Simulation summary

| Crystal | Space group | Case | Method | Remark | Result | expt. |
|---|---|---|---|---|---|---|
| K4H3Cl | Pm-3m, No. 221 | - | PET-OMAD-S (machine-learned potential) | - | V/N 25.9 Å³/atom | - |
| Li3Rh | Fm-3m, No. 225 | - | HSE06 with spin-orbit coupling | - | HSE06+SOC band gap 0.00 eV; HSE06 topologically non-trivial gap 0.00 eV | - |
| RbIn | Fd-3m | - | PBEsol | - | V/N 33.8 Å³/atom | - |
| AlBNP | Pmm2, No. 25 | - | PBEsol | - | enthalpy of formation -0.41 eV/atom | - |
| RbBa2I4Cl | I4/mcm, No. 140 | - | r2SCAN+rVV10 | - | V/N 40.4 Å³/atom | - |
| MgZnO2 | P-4m2 | -1.2% biaxial strain in the (100) plane | RPBE | - | calculated Eg (direct) 1.991 eV | MgZnO2 (alloy, P63mc): band gap 4.5 eV (film) |
| AsBrCl7 | P-1, No. 2 | - | r2SCAN+rVV10 | - | V/N 28.9 Å³/atom | - |
| Ti4Sn2C3 | R-3m, No. 166 | - | r2SCAN | - | net magnetization 0.00 μ_B/atom | - |
| Sr2ZnN2 | I4/mmm, No. 139 | - | vdW-DF-C09 | - | conduction-band effective mass 0.33 m_0 | - |
| TaVN | P3m1 | - | PET-MAD-S 1.6 (machine-learned potential) | - | G_Hill 88.71 GPa; polycrystalline Young's modulus (Hill) 237.2 GPa; c11 406.4 GPa; c12 124.3 GPa; c13 182.7 GPa; c33 399.6 GPa | - |
| BaAuSn3 | P4/nmm | - | r2SCAN | - | V/N 28.9 Å³/atom | BaAuSn3 (I4mm): volume 27.75 Å³/atom (293 K, diffraction) |
| Pb3ScF9 | R-3, No. 148 | - | r2SCAN+rVV10 | without LO-TO splitting | top zone-centre optical mode 516 cm^-1 | - |
| Tl2CdSiSe4 | I-42m, No. 121 | - | r2SCAN+rVV10 | - | V/N 26.6 Å³/atom | - |
| Ruddlesden-Popper Ba2ZrO4 | - | - | r2SCAN | - | net magnetization 0.00 μ_B/atom | - |
| LaWN3 | R3c | - | r2SCAN | - | conduction-band density of states effective mass 3.10 m_0; electron effective mass in the lightest direction 0.96 m_0; maximum directional electron effective mass 1.12 m_0; CB to CB+1 separation ΔE at the CBM k-point 0.40 eV; hole DOS mass 3.24 m_0; effective hole mass mh* along the direction of smallest mass 1.40 m_0 | - |
| LiBeSi | P63/mmc, No. 194 | - | PBEsol | - | density 1.98 g/cm3; DOS(EF) 0.22 per eV per atom | - |
| Na2Ca2NCl3 | R-3m, No. 166 | - | r2SCAN | - | density 2.55 g/cm3; formation energy ΔEcp relative to the most competing phases 18 meV/atom; cohesive energy per atom 3.82 eV/atom | - |
| YbMgGa | P-62m, No. 189 | - | r2SCAN | - | K0 49 GPa | - |
| WMoGe | I-4m2, No. 119 | - | SevenNet-l3i5 (machine-learned potential) | - | enthalpy of formation 0.54 eV/atom | - |
| Ta2Mo2O11 | R-3m, No. 166 | - | PBE+D3(BJ) | - | calculated energy gap 2.62 eV | - |
| MnAsO4·H2O | C2/c, No. 15 | - | r2SCAN+rVV10 | - | density 3.74 g/cm3; formation energy ΔEcp relative to the most competing phases -14 meV/atom; cohesive energy per atom 4.34 eV/atom | - |
| CsHTeO3 | P1 | - | r2SCANh | - | enthalpy of formation -1.28 eV/atom | - |
| NbFeH3 | Cmcm, No. 63 | - | r2SCAN | - | density 6.88 g/cm3; formation energy ΔEcp relative to the most competing phases 68 meV/atom; cohesive energy per atom 3.71 eV/atom; DOS(EF) 0.21 per eV per atom | - |
| HfZrNb2O8 | C222, No. 21 | - | PBEsol | - | calculated energy gap 0.00 eV | - |
| SrAlSiH | P3m1, No. 156 | -2.25% isotropic strain within the (0001) plane | PET-OMat-S (machine-learned potential) | - | V/N 18.6 Å³/atom | - |
| Sr2CaMgSi2 | Pccm, No. 49 | - | r2SCAN | - | calculated energy gap 0.55 eV | - |
| TlLaHf2S6 | Pmn21, No. 31 | - | r2SCAN+rVV10 | - | K0 55 GPa | - |
| K2PbBe2F8 | R-3m | - | PBE | - | density 4.10 g/cm3; formation energy ΔEcp relative to the most competing phases 3 meV/atom; cohesive energy per atom 4.61 eV/atom | density 4.29 g/cm³ (palmierite type, X-ray diffraction) |
| In3Se3Br | P3m1, No. 156 | - | HSE06 | - | calculated direct band gap 1.45 eV | - |
| rock-salt zirconium carbide | Fm-3m, No. 225 | - | LDA | - | V/N 12.5 Å³/atom | volume 12.98 Å³/atom (298 K, diffraction) |
| TiTaIr2 | P4/mmm, No. 123 | - | PBEsol | - | direction-averaged resistivity scaling figure of merit (ρ0λ) 10.18 10⁻¹⁶ Ω m²; basal-plane resistivity scaling figure of merit (ρ0λ) 8.616 10⁻¹⁶ Ω m²; ρλ along the c-axis 15.95 10⁻¹⁶ Ω m²; VRH Poisson's ratio 0.326; longitudinal sound velocity vl (polycrystalline) 4.995 km s⁻¹; S-wave velocity of the polycrystalline material 2.539 km s⁻¹ | - |
| GdPd3S4 | Pm-3n, No. 223 | - | r2SCAN | - | net magnetization 0.85 μ_B/atom | - |